Calculated properties

Compound, Symmetry, System, Theory, Theoretical band gap [eV], expt.
CsAgI2, Cmcm, -, DFT-r2SCAN, 2.70, -
BeSiAsP, "Cc, no. 9", -, DFT-r2SCAN, 1.35, -
Ga7InN8, "Cm, no. 8", -, GW (G0W0@r²SCAN), 2.90, -
Li3MnPdO6, C2, -, DFT-HSE06, 0.39, -
AlIn3P4, "R-3m, no. 166", uniaxial strain ∥ [0001]: +3%, r²SCAN+D4, 0.00, "AlIn3P4 (alloy, P63mc): band gap 2.05 eV (nanostructure, 300 K, cathodoluminescence)"
In2Ba2O5(001) slab, "C2/m, no. 12", 17.8 Å thick, DFT-HSE06, 2.48, "In2Ba2O5 (Ima2): optical gap 2.94 eV (at an unstated temperature, by diffuse reflectance spectroscopy, on a polycrystal)"
Zr2NaN3, "Immm, no. 71", -, DD-r²SCANH with spin-orbit coupling, 1.89, -
AlScMg3SiO8, "Cm, no. 8", -, DFT-HSE06, 5.02, -
PuKRbCl6, "P-31c, no. 163", -, DFT-HSE06, 2.88, -
FeLi6O4, "P42/nmc, no. 137", -, DFT-HSE06, 2.92, -
AlCdLiTe3, "C222, no. 21", -, r²SCAN+rVV10, 2.03, -
ZrPaLiS4, "Imma, no. 74", -, DFT-HSE06, 0.00, -
BiFrF6, "R-3, no. 148", -, DFT-PBEsol, 3.19, -
C13H11F6N4P, P21/m, -, DFT-HSE06, 4.35, -
Rb2Ni2PtSe4, Fmmm, -, r²SCAN+rVV10, 0.84, -
Pb5MnSb2O11, Cmcm, -, DFT-HSE06, 2.28, -